InAlPSb (R3m, rhombohedral), constrained to the InAlAsSb lattice
functional: r2SCAN
wavenumber of the lowest-lying optical phonon at the Brillouin zone centre (negative if imaginary): 39.67 cm⁻¹

merenskyite (PdTe₂), uniaxially strained by +2% along [112̄0]
functional: PBEsol
wavenumber of the lowest-lying optical phonon at the Brillouin zone centre (negative if imaginary): 73.23 cm⁻¹

Ru₂Al₃ (I4/mmm, tetragonal), uniaxially strained by +2% along [100]
functional: r2SCAN
wavenumber of the lowest-lying optical phonon at the Brillouin zone centre (negative if imaginary): 144.7 cm⁻¹

rutile GeO₂ (P4₂/mnm, tetragonal), uniaxially strained by +2% along [110]
functional: PBEsol
wavenumber of the lowest-lying optical phonon at the Brillouin zone centre (negative if imaginary): 153.9 cm⁻¹
direction-averaged optical dielectric constant: 4.457
directionally averaged long-wavelength refractive index: 2.111
observed: unstrained GeO2 (P42/mnm): electronic permittivity 4.1 (in the basal plane); unstrained GeO2 (tetragonal, rutile, P42/mnm): refractive index 2.05

Mg₆Pd₂Zn (P3̄m1, trigonal)
functional: PBEsol
wavenumber of the lowest-lying optical phonon at the Brillouin zone centre (negative if imaginary): 45.29 cm⁻¹

RbAlSi (P6₃/mmc, hexagonal)
functional: LDA
wavenumber of the lowest-lying optical phonon at the Brillouin zone centre (negative if imaginary): 53.49 cm⁻¹

ScAl₂GaN₄ (Pmm2, orthorhombic)
functional: PET-MAD-S 1.6 (machine-learned potential)
wavenumber of the lowest-lying optical phonon at the Brillouin zone centre (negative if imaginary): 159.3 cm⁻¹

HgCd₄SSe₄ (R3m, rhombohedral), constrained to the HgZn₄SSe₄ lattice
functional: PBEsol
wavenumber of the lowest-lying optical phonon at the Brillouin zone centre (negative if imaginary): -31.85 cm⁻¹

BaIn2Ga2 (I4/mmm), +3.6% biaxial strain in the (110) plane
functional: HSE06
wavenumber of the lowest-lying optical phonon at the Brillouin zone centre (negative if imaginary): 38.47 cm⁻¹

Pb₃Zn₂S₅ (I4̄m2, tetragonal)
functional: MACE-MPA-0 (machine-learned potential)
wavenumber of the lowest-lying optical phonon at the Brillouin zone centre (negative if imaginary): -39.10 cm⁻¹

WO₃ (Pm3̄m, cubic), +3.6% equibiaxial strain in (111), other strain components zero
functional: r2SCAN
wavenumber of the lowest-lying optical phonon at the Brillouin zone centre (negative if imaginary): -417.5 cm⁻¹

delafossite CuAlO2 (R-3m)
functional: MACE-MPA-0 (machine-learned potential)
wavenumber of the lowest-lying optical phonon at the Brillouin zone centre (negative if imaginary): 149.1 cm⁻¹

SnGe3Si6 (Imm2), -3% biaxial strain in the (100) plane
functional: PET-MAD-S 1.6 (machine-learned potential)
wavenumber of the lowest-lying optical phonon at the Brillouin zone centre (negative if imaginary): 55.98 cm⁻¹

Lu₂Zr₂O₇ (C2/m, monoclinic)
functional: PBEsol
wavenumber of the lowest-lying optical phonon at the Brillouin zone centre (negative if imaginary): 59.83 cm⁻¹
direction-averaged optical dielectric constant: 3.885
directionally averaged long-wavelength refractive index: 1.971

Al2B3N5 (Imm2), at 6 GPa
functional: r2SCAN
wavenumber of the lowest-lying optical phonon at the Brillouin zone centre (negative if imaginary): 255.6 cm⁻¹
average κL at room temperature: 114.4 W/(m·K)
isotopically pure lattice thermal conductivity κ_pure at room temperature, averaged over x, y and z: 119.1 W/(m·K)

NiCo₅ (P2/m, monoclinic), constrained to the NiCu₅ lattice
functional: r2SCAN
wavenumber of the lowest-lying optical phonon at the Brillouin zone centre (negative if imaginary): 116.6 cm⁻¹

TiRhCuSn (F4̄3m, cubic)
functional: PBEsol
wavenumber of the lowest-lying optical phonon at the Brillouin zone centre (negative if imaginary): 107.4 cm⁻¹

Pb₂TeI₂ (R3̄m, rhombohedral)
functional: rVV10
wavenumber of the lowest-lying optical phonon at the Brillouin zone centre (negative if imaginary): 38.69 cm⁻¹

Hf₂Zr₂C₃O (R3̄m, rhombohedral)
functional: HSE06
wavenumber of the lowest-lying optical phonon at the Brillouin zone centre (negative if imaginary): 97.42 cm⁻¹

BrCl (Cmcm, orthorhombic), -1% equibiaxial strain in (100)
functional: HSE06+D3
wavenumber of the lowest-lying optical phonon at the Brillouin zone centre (negative if imaginary): -125.0 cm⁻¹

MgCd₃O₄ (Pmmm, orthorhombic)
functional: r2SCAN
wavenumber of the lowest-lying optical phonon at the Brillouin zone centre (negative if imaginary): 75.62 cm⁻¹

Cs₂PtF₅ (P4/mmm, tetragonal)
functional: PET-MAD-S 1.6 (machine-learned potential)
wavenumber of the lowest-lying optical phonon at the Brillouin zone centre (negative if imaginary): 51.00 cm⁻¹

Au₃PtGa₄ (P4/mmm, tetragonal)
functional: PBEsol
wavenumber of the lowest-lying optical phonon at the Brillouin zone centre (negative if imaginary): 12.24 cm⁻¹

InGa₂N₃ (Imm2, orthorhombic)
functional: PBEsol
wavenumber of the lowest-lying optical phonon at the Brillouin zone centre (negative if imaginary): 125.5 cm⁻¹
average κL at room temperature: 79.25 W/(m·K)
isotopically pure lattice thermal conductivity κ_pure at room temperature, averaged over x, y and z: 86.98 W/(m·K)